formula & symmetry & case & measured & functional & result \\
\hline
2H-MoS2 & P63/mmc & Rh_Mo center & - & HSE06 & (+1/0) donor level above the valence band 0.31 eV; (+1/0) donor level below the conduction band 1.14 eV; (0/-1) acceptor level above the valence band 0.71 eV; (0/-1) acceptor level below the conduction band 0.74 eV \\
monoclinic Pd2Al & C2/m & - & - & N12 & density of states within about 0.2 eV of the Fermi energy 0.354 states/eV per atom \\
Ca2Ir2In & Immm & - & - & PBEsol & modulus of rigidity 39 GPa; tensile modulus 104 GPa \\
rhombohedral Co3Sn2S2 & R-3m & - & ordered moment 0.3 μB (rhombohedral shandite, for Co, earlier transport measurements as cited) & HSE06+D3 & site-resolved spin magnetic moment of Co 1.23 Bohr magnetons \\
tetragonal Ba4OF6 & P42/nmc & temperature: 300 & - & HSE06 & lattice thermal conductivity along the c axis at 300 K (BTE, HSE06) 2.75 W/(m·K) \\
Ti2NbC & C2/m & - & - & r2SCAN & perceptual lightness L* 76; CIE 1976 a* coordinate 1; CIELAB b* -1; CIELAB chroma C* 2 \\
trigonal NiPdIrO6 & P-31c & - & - & HSE06 & maximum absolute site-projected moment within Ni spheres 1.67 Bohr magnetons; maximum absolute site-projected moment within Ir spheres 1.11 Bohr magnetons; maximum absolute site-projected moment within O spheres 0.18 Bohr magnetons \\
monoclinic C18H18O6Zn & C2 & - & - & r2SCAN+rVV10 & energy above the ground-state hull 153 meV atom⁻¹; cohesive energy 5.00 eV atom⁻¹; D_calc 1.67 g/cm3 \\